Simulation summary

According to r2SCAN, monoclinic Rb4TeSeS4 (Cm) (remark: without LO-TO splitting) has a top zone-centre optical mode of 367 1/cm.
At the PBEsol level, tetragonal CsAgI2 (P4/nmm) (remark: without LO-TO splitting) shows a top zone-centre optical mode of 138 1/cm.
According to r2SCAN, MgZn3O4 (P-43m) (remark: without LO-TO splitting) has a top zone-centre optical mode of 548 1/cm.
According to PBEsol, Ba2AlTaO6 (Fm-3m) (at 15 GPa) (remark: without LO-TO splitting) has a top zone-centre optical mode of 862 1/cm.
According to PBEsol, Rb2SeBr4 (I4/mmm) (+1% biaxial strain in the (110) plane) (remark: without LO-TO splitting) has a top zone-centre optical mode of 180 1/cm.
At the r2SCAN level, rhombohedral Sc2InAl2N5 (R-3m) (remark: without LO-TO splitting) shows a top zone-centre optical mode of 734 1/cm.
At the SevenNet-0 (machine-learned potential) level, TiRu2Ni3Al4 (P4mm) (remark: without LO-TO splitting) shows a top zone-centre optical mode of 371 1/cm.
According to HSE06+D3, scheelite-type SrMoO4 (I41/a) (remark: without LO-TO splitting) has a top zone-centre optical mode of 942 1/cm. Measurements on it find a highest zone-centre phonon of 888 cm⁻¹ (spontaneous Raman).
At the r2SCAN+rVV10 level, monoclinic C4H7NO4 (P21) (remark: without LO-TO splitting) shows a top zone-centre optical mode of 3159 1/cm.
According to r2SCAN, cubic BaSrCaWO6 (F-43m) (remark: has imaginary modes; without LO-TO splitting) has a top zone-centre optical mode of 861 1/cm.
At the r2SCAN level, BaGaPO (P3m1) (remark: without LO-TO splitting) shows a top zone-centre optical mode of 570 1/cm.
At the PET-OMAD-S (machine-learned potential) level, AlB2-type MgB2 (P6/mmm) (+3% uniaxial strain along [11-20], other dimensions held) (remark: without LO-TO splitting) shows a top zone-centre optical mode of 717 1/cm.